DFT results

## Cd3Zn3S2Se4 [P3m1]
DFT-PBEsol results
softest optical mode frequency at q = 0 (negative if unstable): 25.19 cm-1

## hexagonal Ti<sub>2</sub>InC [P6<sub>3</sub>/mmc, hexagonal], uniaxially strained by -1.5% along [0001]
DFT-HSE06 results
softest optical mode frequency at q = 0 (negative if unstable): 71.63 cm-1

## tetragonal bismuth oxyselenide [I4/mmm, tetragonal], pressure: 5 GPa
DFT-r2SCAN results
softest optical mode frequency at q = 0 (negative if unstable): 65.03 cm-1
average κ<sub>L</sub> at 300 K: 4.014 W m-1 K-1
κ<sub>L</sub> (⊥ c, 300 K): 4.796 W m-1 K-1
phonon thermal conductivity along the c-axis at 300 K: 2.451 W m-1 K-1
directionally averaged lattice thermal conductivity at 300 K without isotope scattering: 4.058 W m-1 K-1
experimental value: Bi2O2Se (I4/mmm) at ambient pressure: thermal conductivity 1 W/(m K) (polycrystal, 295 K, measured total); Bi2O2Se (I4/mmm) at ambient pressure: thermal conductivity 1.74 W/(m K) (single crystal, in the basal plane, 300 K, frequency-domain thermoreflectance), thermal conductivity 0.92 W/(m K) (single crystal, along c, 300 K, frequency-domain thermoreflectance)

## tetragonal PdCuGa<sub>2</sub> [P4/mmm, tetragonal]
MACE-MPA-0 (machine-learned potential) results
softest optical mode frequency at q = 0 (negative if unstable): 63.04 cm-1

## MgSSeTe₂Tl₂ [P1]
DFT-r2SCAN results
softest optical mode frequency at q = 0 (negative if unstable): 42.10 cm-1

## MgCd3S4 [R3m], -4.5% biaxial strain in the (10-10) plane, other dimensions held
PET-OMAD-S (machine-learned potential) results
softest optical mode frequency at q = 0 (negative if unstable): 22.22 cm-1

## In3Al3Sb2As4 [P3m1], -3% biaxial strain in the (11-20) plane, other dimensions held
MACE-MPA-0 (machine-learned potential) results
softest optical mode frequency at q = 0 (negative if unstable): 26.94 cm-1

## half-Heusler ScAuSn
DFT-PBEsol results
softest optical mode frequency at q = 0 (negative if unstable): 153.6 cm-1
average κ<sub>L</sub> at 300 K: 11.19 W m-1 K-1
directionally averaged lattice thermal conductivity at 300 K without isotope scattering: 11.30 W m-1 K-1
experimental value: thermal conductivity 11 W/(m K) (polycrystal, 295 K, less the electrons' part, flash diffusivity with Dulong-Petit heat capacity)

## trigonal BaTiP<sub>2</sub>O<sub>8</sub> [P-3m1, trigonal]
SOGGA11 results
softest optical mode frequency at q = 0 (negative if unstable): -57.52 cm-1
mean electronic dielectric constant ε<sub>∞</sub>: 3.295
long-wavelength index of refraction (isotropic average): 1.815
n<sub>e</sub> − n<sub>o</sub>: -0.137

## rhombohedral Al<sub>3</sub>B<sub>2</sub>P<sub>3</sub>As<sub>2</sub> [R3m, rhombohedral], (0001) plane strained biaxially by -1.5%
DFT-r2SCAN results
softest optical mode frequency at q = 0 (negative if unstable): 68.49 cm-1

## MoSi2-type Au<sub>2</sub>Al, (001) plane strained biaxially by +0.5%
EAM (force field) results
softest optical mode frequency at q = 0 (negative if unstable): 94.55 cm-1

## hexagonal InBiO<sub>2</sub> [P6<sub>3</sub>/mmc, hexagonal], (11-20) plane strained biaxially by -3.6%
PET-OMat-S (machine-learned potential) results
softest optical mode frequency at q = 0 (negative if unstable): 14.76 cm-1